{"compound": "Ba2Ni2O5", "space_group": "C2", "method": "r2SCAN meta-GGA", "maximum local magnetic moment [μB]": 1.04, "saturation magnetisation μ_0M_s [T]": 0.00, "energy advantage of parallel spin alignment over the best alternative arrangement [meV per magnetic atom]": -12}
{"compound": "LiVWCl6", "space_group": "R3", "method": "r²SCAN+U", "remark": "the magnetic order is undecided", "maximum local magnetic moment [μB]": 2.53, "saturation magnetisation μ_0M_s [T]": 0.36, "energy advantage of parallel spin alignment over the best alternative arrangement [meV per magnetic atom]": 0.0}
{"compound": "LiTiCl3", "space_group": "Fddd", "method": "r²SCAN+U+rVV10", "maximum local magnetic moment [μB]": 1.55, "saturation magnetisation μ_0M_s [T]": 0.00, "energy advantage of parallel spin alignment over the best alternative arrangement [meV per magnetic atom]": -25}
{"compound": "UPt2Ge2", "space_group": "P4/nmm", "method": "r2SCAN meta-GGA", "maximum local magnetic moment [μB]": 2.57, "saturation magnetisation μ_0M_s [T]": 0.00, "absolute value of the spin polarization at EF [%]": 0.0, "energy advantage of parallel spin alignment over the best alternative arrangement [meV per magnetic atom]": -147}
{"compound": "Li2CrV3O8", "space_group": "C2/m", "method": "r²SCAN+U", "maximum local magnetic moment [μB]": 2.39, "saturation magnetisation μ_0M_s [T]": 0.08, "energy advantage of parallel spin alignment over the best alternative arrangement [meV per magnetic atom]": -17}
{"compound": "Mn2Fe2N", "space_group": "P4/mmm", "method": "DFT (PBE)", "maximum local magnetic moment [μB]": 3.21, "saturation magnetisation μ_0M_s [T]": 0.82, "absolute value of the spin polarization at EF [%]": 42}
{"compound": "Sr2Fe2O5", "space_group": "I4/mmm", "method": "r²SCAN+U", "maximum local magnetic moment [μB]": 3.60, "saturation magnetisation μ_0M_s [T]": 0.00, "energy advantage of parallel spin alignment over the best alternative arrangement [meV per magnetic atom]": -310, "measured": "Sr2Fe2O5 (Pnma): ordered moment 4.5 μB (for Fe, 77 K)"}
{"compound": "Fe3SiH", "space_group": "Pm-3m", "method": "r2SCAN meta-GGA", "maximum local magnetic moment [μB]": 2.35, "saturation magnetisation μ_0M_s [T]": 1.79, "absolute value of the spin polarization at EF [%]": 45, "energy advantage of parallel spin alignment over the best alternative arrangement [meV per magnetic atom]": 26}
{"compound": "NaFe2F6", "space_group": "P2", "method": "r²SCAN+U", "maximum local magnetic moment [μB]": 4.05, "saturation magnetisation μ_0M_s [T]": 0.00, "energy advantage of parallel spin alignment over the best alternative arrangement [meV per magnetic atom]": -24}
{"compound": "Rb2K3PuCl8", "space_group": "C2/m", "method": "r²SCAN+rVV10", "remark": "the magnetic order is undecided", "maximum local magnetic moment [μB]": 4.71, "saturation magnetisation μ_0M_s [T]": 0.12, "energy advantage of parallel spin alignment over the best alternative arrangement [meV per magnetic atom]": 0.0}
{"compound": "MnF", "space_group": "Pnma", "method": "DFT (PBE)", "maximum local magnetic moment [μB]": 3.60, "saturation magnetisation μ_0M_s [T]": 0.00, "energy advantage of parallel spin alignment over the best alternative arrangement [meV per magnetic atom]": -278}
{"compound": "BaFe2O3S", "space_group": "P-31m", "method": "DFT (PBE)", "maximum local magnetic moment [μB]": 3.03, "saturation magnetisation μ_0M_s [T]": 0.00}
{"compound": "MnBe3", "space_group": "P4/mmm", "method": "r2SCAN meta-GGA", "maximum local magnetic moment [μB]": 1.70, "saturation magnetisation μ_0M_s [T]": 0.00, "absolute value of the spin polarization at EF [%]": 0.0, "energy advantage of parallel spin alignment over the best alternative arrangement [meV per magnetic atom]": -15}
{"compound": "ZrBe", "space_group": "Cmcm", "method": "r2SCAN meta-GGA", "remark": "the magnetic order is undecided", "maximum local magnetic moment [μB]": 0.23, "saturation magnetisation μ_0M_s [T]": 0.21, "absolute value of the spin polarization at EF [%]": 2, "energy advantage of parallel spin alignment over the best alternative arrangement [meV per magnetic atom]": 0.0}
{"compound": "FeO(OH)", "space_group": "I41md", "method": "r2SCAN meta-GGA", "maximum local magnetic moment [μB]": 3.74, "saturation magnetisation μ_0M_s [T]": 0.00, "energy advantage of parallel spin alignment over the best alternative arrangement [meV per magnetic atom]": -139, "measured": "FeO(OH) (Pnma): ordered moment 4.45 μB (for Fe, at 15 K, by neutron diffraction, on a powder); FeO(OH) (goethite, Pnma): saturation magnetisation 0.0025 T (weak parasitic ferromagnetism, approximate)"}
{"compound": "Ni(UO2)2(PO4)2·12H2O", "space_group": "P-1", "method": "r²SCAN+rVV10", "remark": "the magnetic order is undecided", "maximum local magnetic moment [μB]": 1.70, "saturation magnetisation μ_0M_s [T]": 0.05}